RbAlPH (P63mc) (+1.5% biaxial strain in the (0001) plane) was studied in PET-OMAD-S (machine-learned potential), where its lowest optical phonon at the zone centre (negative if imaginary) equals 61.42 cm⁻¹.
hexagonal lithium cadmium borate was studied in DFT-r2SCAN, where its bulk over shear modulus equals 3.27, its longitudinal sound speed equals 5.47 km/s, its transverse sound speed equals 2.55 km/s, its mean sound speed equals 2.87 km/s, its Debye temperature equals 386 K and its minimum lattice thermal conductivity equals 1.2 W/(m K).
AlSbSeSi (P3m1) was studied in r2SCAN+D3(BJ) (remark: doubtful: two programs disagree under rev-vdW-DF2), where its theoretical smallest direct gap equals 1.490 eV.
Within LAK, SrTiPt (P4/nmm) (on the lattice of SrHfPt) is found to have a density of states within about 0.2 eV of the Fermi level of 1.052 states/eV per atom.
AlSb(110)/PbTi₃O₇(100) was studied in r2SCAN+rVV10, where its work of separation equals 0.558 J/m², its shortest distance across equals 1.77 Å and its interface dipole equals 0.950 eV.
Within r2SCAN with HSE06 band edges, interstitial oxygen (Oᵢ) in Ba₃(AsO₄)₂ (barium arsenate) (R-3m) (remark: further charges may be stable) is found to have a transition level above valence band (+2/+1) of 0.67 eV, a transition level below conduction band (+2/+1) of 5.61 eV, a transition level above valence band (+1/0) of 1.47 eV and a transition level below conduction band (+1/0) of 4.81 eV.
Within r2SCAN+U, F₄FeLi₂ (I4₁/amd) is found to have a density of 3.34 g/cm³ and an energy above competing phases of 69 meV/atom.
Substitutional tantalum on the hafnium site (Ta_Hf) in HfS₂ (hafnium disulfide) (P6₃/mmc) was studied in r2SCAN+rVV10 with HSE06 band edges (remark: further charges may be stable), where its zero phonon line (hole capture at charge 0) equals 1.21 eV, its relaxation energy (hole capture at charge 0) equals 0.30 eV, its mean phonon energy (hole capture at charge 0) equals 33 meV, its lower bound on the Huang Rhys factor (hole capture at charge 0) equals 9.3, its classical barrier to nonradiative capture (hole capture at charge 0) equals 0.68 eV and its emission peak if radiative (hole capture at charge 0) equals 0.91 eV.
Within r2SCAN+rVV10, C₂₆H₂₀N₂O₈ (P-1) is found to have an elastic constant (C24) of -0.2 GPa, an elastic constant (C25) of 5.7 GPa, an elastic constant (C26) of -2.9 GPa, an elastic constant (C34) of 2.7 GPa, an elastic constant (C35) of 10.4 GPa and an elastic constant (C36) of -1.1 GPa.
Cs₂P₂Rb₂Zn (R-3m) was studied in r2SCAN+rVV10, where its electrons per atom (filled shells, Cs 5p) equals 6.0, its band centre from the valence band top (filled shells, Cs 5p) equals -9.42 eV, its electrons per atom (filled shells, Rb 4p) equals 6.0, its band centre from the valence band top (filled shells, Rb 4p) equals -12.09 eV, its electrons per atom (filled shells, Zn 3d) equals 9.9 and its band centre from the valence band top (filled shells, Zn 3d) equals -6.71 eV.
MgSnSb2 (I-42d) (gap: HSE06, wavelength: 589, thickness: 500) was studied in an independent-particle absorption spectrum (r2SCAN+rVV10, shifted to HSE06's gap), where its theoretical height of the onset of absorption above the band gap equals 0.12 eV, its refractive index at 589 nm equals 3.65 and its birefringence at 589 nm equals 0.300.
MnSe₄V₂ (C2/m) was studied in DFT-r2SCAN, where its isochoric specific heat at 298 K equals 0.347 J/(g K).
Within an estimate of Ce³⁺'s light (PBEsol ΔSCF and a learned potential's force constants, scaled to measurement), Ba2LuSi2O2Se4F3 (P4/mmm) is found to have an estimated energy of Ce³⁺'s 5d-4f emission of 2.44 eV.
AgInSe₄Sn (I-4) was studied in r2SCAN+rVV10, where its mean Bader charge (Ag) equals 0.30 e, its mean Bader charge (In) equals 1.12 e, its mean Bader charge (Sn) equals 1.25 e and its mean Bader charge (Se) equals -0.67 e.
Pd₂RhZn₃Zr₃ (P-62m) was studied in DFT-r2SCAN, where its interband ε2 (0.5 eV) equals 116, its interband ε2 (0.75 eV) equals 42, its interband ε2 (1 eV) equals 36, its interband ε2 (1.25 eV) equals 21, its interband ε2 (1.5 eV) equals 13 and its interband ε2 (2 eV) equals 21.
ZnSnP₂ (zinc tin phosphide) (P-4m2) (at 600 kelvin) was studied in DFT-r2SCAN, where its median free path (heat carriers) equals 190 nm, its median speed (heat carriers) equals 2.7 km/s and its median lifetime (heat carriers) equals 67 ps.